At the MACE-MPA-0 (machine-learned potential) level, Mn₅Rh [#189] shows a lowest optical phonon frequency at Γ (imaginary shown as negative) of 98.09 cm-1.

According to DFT-r2SCAN, YPd₃Si₂ [#12] has an average Y Bader charge of 1.80 e, an average Pd Bader charge of -0.77 e and an average Si Bader charge of 0.26 e.

At the PBEsol with spin–orbit coupling level, L12 LaSn₃ shows a relative increase in electrical resistivity with temperature at 300 K of 0.34 % per K, a volume resistivity at 77 K of 4.7 μΩ cm, a 8 nm wire resistivity at 300 K along the best of three axes of 36 μΩ cm, a current-weighted electron mean free path at 300 K of 5.2 nm, a Drude relaxation time at 300 K of 5.2 fs and an electronic thermal conductivity LσT at 300 K (Wiedemann–Franz) of 34 W/mK.

According to DFT-HSE06, MnSbSe [#14] has a calculated band gap in one spin channel of 1.17 eV.

According to DFT-r2SCAN, O_N in β-Si₃N₄ has a metastable transition level ε(+1/0) measured from the VBM of 3.44 eV.

According to rev-vdW-DF2, MoTi₂Se₃Te₃ [#156] has a DOS near E_F (about ±0.2 eV) of 0.439 states/eV per atom.

At the r2SCAN+rVV10 level, Al₀.₇₃Mg₀.₂₇O₁.₃₆₅ glass (remark: a learned potential made the glass) shows a mass density of 3.00 g/cm³.

According to SCAN, wurtzite CdTe [P63mc] has a calculated VBM–CBM gap of 1.1 eV. Experimentally, CdTe (P63mc) has a band gap of 1.47 eV (film, UV-Vis absorption).

According to r2SCAN+rVV10, C₁₆H₁₀CdN₄O₄S₂ [#2] has a number of 4d electrons per cadmium atom in filled states of 10, a band center ε_4d − E_VBM of occupied Cd states of -7.05 eV, a number of 2p electrons per carbon atom in filled states of 2.6, a band center ε_2p − E_VBM of occupied C states of -5.44 eV, a number of 2p electrons per oxygen atom in filled states of 4.8 and a band center ε_2p − E_VBM of occupied O states of -3.67 eV.

At the DFT-HSE06 level, O_Sb in ordered Ga₀.₂₅Al₀.₇₅Sb [#215] (remark: further charges may be stable) shows a transition level ε(+1/-1) measured from the VBM of 0.77 eV and a transition level ε(+1/-1) measured down from the CBM of 0.36 eV.

At the DFT-r2SCAN level, SrNiGa₆ [#123] shows a (ρλ)_max (worst transport axis) of 30.0 ×10⁻¹⁶ Ω m².

According to DFT-r2SCAN, Al₈B₄C₃ [#167] has a B_0 of 159 GPa.

At the DFT-r2SCAN level, corundum-type Ti₂O₃ [#167] shows a volume of 10 A^3/atom. Experimentally, it has a volume of 10.53 Å³/atom (diffraction).

According to HSE06 with spin–orbit coupling, holes in SnGeSi2 [I-42d] has a Seebeck coefficient at 900 K and a carrier concentration of 1e+18 cm⁻³ of 560 uV/K, a Seebeck coefficient at 900 K and a carrier concentration of 1e+19 cm⁻³ of 404 uV/K, a Seebeck coefficient at 900 K and a carrier concentration of 1e+20 cm⁻³ of 221 uV/K and a Seebeck coefficient at 900 K and a carrier concentration of 1e+21 cm⁻³ of 89 uV/K.

At the r2SCAN with spin–orbit coupling level, positive charge carriers (holes) in BiScO₄ [#13] shows a Seebeck coefficient at 600 K and a carrier concentration of 1e+18 cm⁻³ of 816 uV/K, a Seebeck coefficient at 600 K and a carrier concentration of 1e+19 cm⁻³ of 618 uV/K, a Seebeck coefficient at 600 K and a carrier concentration of 1e+20 cm⁻³ of 420 uV/K and a Seebeck coefficient at 600 K and a carrier concentration of 1e+21 cm⁻³ of 227 uV/K.

At the r2SCAN+U level, Li₃PuCl₇ [#8] shows a magnetic moment per atom of 0.4 μB/atom.